Reported measurements

composition, source, conventional cell volume
"PbMoO4 (wulfenite, I41/a, Z = 4)", measured, "356.6 Å³, or 14.86 Å³ per atom"
"KPH2O2 (C2/c, 24 atoms per cell, 296 K, diffraction)", measured, "343.8 Å³, or 14.32 Å³ per atom"